DFT results

tetragonal molybdenum monocarbide (I4<sub>1</sub>md, tetragonal) by DFT-r2SCAN => mean atomic volume 10.3 Å³/atom
Ca2CuGe3 (Pmm2) by DFT-r2SCAN => Ca 3d partial density of states at the Fermi level per eV per Ca atom 0.27, Cu 3d partial density of states at the Fermi level per eV per Cu atom 0.079, Ge 4s partial density of states at the Fermi level per eV per Ge atom 0.028, Ge 4p partial density of states at the Fermi level per eV per Ge atom 0.26
Pm-3m Sr3BiN(100) on F-43m ZnS(100), fit 2 by r2SCAN+rVV10 => interface separation energy 1.69 J/m^2, shortest interatomic distance across the interface 1.90 Å, interface dipole potential step ΔV -3.08 eV
tetragonal Cr1 Ir1 Pt2 (P4mm, tetragonal) by DFT-r2SCAN => zz component of the Cr electric-field-gradient tensor in its principal axis system -1.40 ×10²¹ V/m², asymmetry parameter of the electric field gradient at Cr 0.00, magnitude of C<sub>Q</sub>(Cr) 5.08 MHz, highest Cr NQR frequency 2.54 MHz
hexagonal Ca1 Sn1 Zn1 (P6<sub>3</sub>/mmc, hexagonal) by HSE06 + spin-orbit coupling => σ/τ (undoped, 300 K) 36 ×10¹⁸ per Ω m s, σ/τ (undoped, 600 K) 39 ×10¹⁸ per Ω m s, σ/τ (undoped, 900 K) 43 ×10¹⁸ per Ω m s
rhombohedral Au6 Pd12 Sb1 (R-3, rhombohedral) by DFT-r2SCAN => density of states at the Fermi level with spin-orbit coupling 0.58 per eV per atom
cubic Cr2 Se4 Zn1 (Fd-3m, cubic) by BLYP => spin moment at the Cr site 2.87 μ_B [measured: ordered moment 3 μB (for Cr, 4.2 K)]
Ag2HfCl6 (R-3) by DFT (LDA) => VRH shear modulus G 10.59 GPa, aggregate Young's modulus Y (VRH) 28.79 GPa, elastic tensor component C<sub>11</sub> 50.22 GPa, elastic tensor component C<sub>12</sub> 28.08 GPa, elastic tensor component C<sub>13</sub> 25.12 GPa
NbAl<sub>3</sub> on a 4H-SiC (000-1) substrate by DFT-r2SCAN => interface energy per unit area 1.76 J/m^2
monoclinic Ba1 Bi1 Ge1 Pt2(010) (P2<sub>1</sub>/m, monoclinic), thickness t = 9.3 Å by HSE12 => theoretical E<sub>gap</sub> 0.00 eV
In2Ga2As3Sb (P3m1), at 1 GPa by GFN1-xTB (tight binding) => lowest zone-centre optic mode frequency (negative when imaginary) -25.46 cm⁻¹
trigonal As1 B2 P1 (P3m1, trigonal), 2:2 superlattice by DFT-PBEsol => average lattice thermal conductivity at 300 K 319.0 W/m·K, κ<sub>L</sub> perpendicular to c at 300 K 408.4 W/m·K, c-axis κ<sub>lat</sub> at 300 K 140.3 W/m·K, κ<sub>l</sub>,avg (300 K, no isotope scattering) 342.3 W/m·K
defect chalcopyrite ZnGa2S4 (I-4) by a hybrid's calculation of manganese's light (HSE06 ΔSCF on r2SCAN+U's structure, scaled to measurement) => Mn²⁺ emission energy 2.1 eV
orthorhombic Mg2 Se2 Si1 Te2 (Fmm2, orthorhombic) by vdW-DF => mean atomic volume 32.5 Å³/atom
trigonal As1 B3 P1 Sb1 (P3m1, trigonal) by N12 => lowest zone-centre optic mode frequency (negative when imaginary) 104.8 cm⁻¹, relative permittivity ε<sub>r</sub> (electronic contribution, averaged over directions) 10.26, directionally averaged long-wavelength refractive index 3.203
AgScCr2O8 (I-4m2) by DFT-r2SCAN => average ħω_LO 48 meV